At the r²SCAN level, ZrPdGa2 (P4/mmm, #123) shows a ħω_p (intraband, unscreened) of 5.55 eV, a minimum unscreened plasma energy over polarizations of 5.04 eV, a lowest plasmon frequency of 14.84 eV, a plasmonic quality factor −ε1/ε2 at 633 nm of 0.05, an absorptance averaged over the solar spectrum in the opaque limit of 42 % and a visible light transmittance of a 10 nm film of 31 %.
At the r2SCAN+rVV10 level, C4H6N4O3S2 (P-1, #2) shows a me* of 3.40 m_0.
According to r2SCAN+rVV10, tetragonal AgAlSe2(101) with a hexagonal LaGa2(10-12) overlayer (remark: this method failed a lab check: work of separation) has a work of separation W_sep of 1.75 J/m².
At the GGA-PBEsol level, Sn3PbSSe2Te (Pmm2) (remark: doubtful: the cell and its end members may not have kept one structure) shows an energy of mixing ΔE_mix (reference states: Pb4SSe2Te and Sn4SSe2Te, both in space group Pmm2) of -4.828 meV atom⁻¹.
At the r²SCAN level, ordered Cs0.75Na0.25Pb (Cmcm, #63) (calculated at 300 K) shows a frequency ω at which the normalized cumulative κL of 100 nm grains reaches 50% of 15 cm⁻¹ and a frequency ω at which the normalized cumulative κL of 100 nm grains reaches 90% of 47 cm⁻¹.
According to r2SCAN+rVV10, a self-trapped electron in Mg2BrCl3 (R-3m) (remark: no self-trapped carrier was found) has a self-trapping energy of 0.00 eV.
At the r2SCAN+U level, Ca2NiPtO6 (P21/c, #14) shows an rms displacement of Ca along the a axis at 298 K of 0.088 Å, an rms displacement of Ca along the b axis at 298 K of 0.083 Å, a root-mean-square displacement of calcium along the c axis at 298 K of 0.089 Å, an rms displacement of Ni along the a axis at 298 K of 0.071 Å, an rms displacement of Ni along the b axis at 298 K of 0.070 Å and a root-mean-square displacement of nickel along the c axis at 298 K of 0.068 Å.
According to SevenNet-l3i5 (machine-learned potential), La3Cu (P4/mmm, #123) (remark: doubtful: it relaxed to a cell whose proportions differ from the given one's by over 8%) has an incompressibility of 35 GPa.
At the r²SCAN level, Sr2Rh2Zn (Immm) shows a volume-normalized absorption cross section of a small nanosphere in water (400–700 nm) of 19 μm²/μm³ and a volume-normalized absorption cross section of a small nanosphere in water (700–1350 nm) of 7.0 μm²/μm³.
According to r²SCAN, C13H11Br2N2Sb (Cm) (at 4 GPa) (remark: doubtful: two programs disagree under PBEsol) has a b-axis lattice constant of 16.30 Å and a volumetric strain of -21.46 %. As measured, C13H11Br2N2Sb (Cm) has a = 7.781, b = 16.546, c = 5.573 Å (single crystal, 120 K, single-crystal X-ray diffraction, on the paper's own axes).
At the r²SCAN level, La2Co2Si (C2/c) shows a CIE L* of 81, an a* (CIELAB colour) of -1, a color parameter b* of 2 and a chroma in the CIE L*a*b* colour space of 3.
According to r²SCAN, MnCuZn6 (P4/mmm, #123) ((001) biaxial strain, ε = +2%) has a net magnetic moment μ of 0.43 Bohr magnetons per atom.
At the r²SCAN level, InGaRhS4 (Imma, #74) shows an avg. Bader vol. (In) of 14.6 Å³, an avg. Bader vol. (Ga) of 15.7 Å³, an avg. Bader vol. (Rh) of 14.6 Å³ and an avg. Bader vol. (S) of 23.4 Å³.
According to r2SCAN+rVV10, a LiBiTe2(112) slab (I41/amd, #141) has a surface energy γ of 0.37 J/m².
According to r²SCAN, a Sc6TeSe2(11-1) slab (P21/c, #14) has a vacuum work function of 3.46 eV.
At the r²SCAN level, NiAs-type titanium monosulfide shows a resistivity temperature coefficient α at 300 K of 0.39 % per K, an electrical resistivity at 77 K of 5.5 μΩ cm, a ρ_wire (8 nm, 300 K, best of three axes) of 60 μΩ cm, a 300 K current-weighted mean free path of conduction electrons of 3.6 nm, a Drude relaxation time at 300 K of 8.5 fs and a κe (Wiedemann–Franz, 300 K) of 14 W/(m K).